First-principles data

When the V_P defect in marcasite-type iron diphosphide is calculated with r2SCAN with HSE06 band edges, the acceptor ionization energy (0/1-) is 1.02 eV and the E_CBM - E(0/1-) is 0.54 eV.
We ran HSE06 on O4Pr2SiTe (P21/c) (remark: 4f levels left out) and found that its computed min. direct gap is 2.52 eV, its computed band gap in the presence of spin-orbit coupling is 2.38 eV and its computed direct band gap with SOC is 2.38 eV.
We ran rev-vdW-DF2 on beta-tantalum oxynitride (P21/c) and found that its mean atomic volume is 10.7 Å^3/atom. Measurements on it find a volume of 10.66 Å³/atom (diffraction).
We ran r2SCAN on Cu3NbO16P4 (Pm) and found that its mean atomic volume is 11.7 Å^3/atom.
We ran r2SCAN with HSE06 band edges on the Fe_Zn defect in GaInO6Zn3 (R3m) (site 3a at 0 0 0.12, in the growth that favours it most) (remark: further charges may be stable) and found that its formation energy (charge +2, Fermi level at VBM) is -2.67 eV and its formation energy (charge +1, Fermi level at VBM) is -2.38 eV.
When Cu2O4W (P-1) is calculated with r2SCAN, the electron effective mass at 9° from the a axis is 2.8 m_e, the effective mass of electrons at an angle of 9° to the crystallographic c axis is 4.4 m_e and the effective mass of electrons (8° from the normal to the a–c plane) is 10 m_e.
We ran BEEF-vdW on KS4SiYb (P21) and found that its E_f is -1.29 eV atom⁻¹.
We ran r2SCAN+rVV10 on CdCu2Se2SiTe2 (Fmm2) and found that its density of states effective mass for electrons is 0.15 m_e, its effective DOS N_c (T = 300 K) is 1.5e+18 cm^-3, its energy separation to the next conduction band is 1.09 eV, its effective hole mass is 0.55 m_e, its hole DOS effective mass is 0.93 m_e and its effective valence band density of states (300 K) is 2.3e+19 cm^-3.
When the V_Cl defect in Cl2NbSe2 (P-1) (site 2i at 0.42 0.85 0.22) is calculated with r2SCAN+rVV10 with HSE06 band edges, the zero-phonon transition energy for electron capture by the q = +1 defect is 0.98 eV, the E_rel (e⁻ capture at q = +1) is 0.16 eV, the mean phonon energy ħω for electron capture at q = +1 is 30 meV, the lower bound on the Huang–Rhys factor S for electron capture in charge state +1 is 5.3, the classical electron capture barrier ΔE_b (initial charge +1) is 1.09 eV and the PL peak position for radiative electron capture by the +1 charge state is 0.83 eV.
We ran r2SCAN on Ag8Sn3 (C2/m) and found that its total DOS at the Fermi energy calculated with SOC is 0.32 per eV per atom.
We ran r2SCAN+rVV10 on BiErI6 (C2) and found that its CBM effective mass is 1.30 m_e.
We ran linear response in r2SCAN on Cu3Se4Ti (P-43m) and found that its electron-phonon coupling constant λ is 0.56.